{"formula": "Ca4TeO3", "sg": "Pm-3m, #221", "xc": "hybrid DFT (HSE06)", "ΔHf [eV per atom]": -2.0}
{"formula": "Au4Mg", "sg": "Imma, #74", "xc": "DFT (r2SCAN)", "ΔHf [eV per atom]": -0.3}
{"formula": "WMgO4", "sg": "P2/c, #13", "measured": "formation enthalpy -1517 kJ/mol (298 K, Kubaschewski's thermochemical tables)", "xc": "DFT (r2SCAN)", "ΔHf [eV per atom]": -2.6}
{"formula": "La2Ru2Zn", "sg": "Immm", "xc": "BEEF-vdW", "remark": "doubtful: it includes the strain energy of another functional's geometry", "ΔHf [eV per atom]": -0.3}
{"formula": "SrAg2Rb3F9", "sg": "C2/m, #12", "xc": "DFT (r2SCAN)", "ΔHf [eV per atom]": -2.6}
{"formula": "LaTaO4", "sg": "Pna21", "xc": "DFT (r2SCAN)", "ΔHf [eV per atom]": -3.5}
{"formula": "Ni2Bi2S5", "sg": "C2/m, #12", "xc": "r2SCAN+rVV10", "ΔHf [eV per atom]": -0.4}
{"formula": "TiW2O8", "sg": "P-3m1", "xc": "r2SCAN+rVV10", "remark": "doubtful: it includes the strain energy of another functional's geometry", "ΔHf [eV per atom]": -2.5}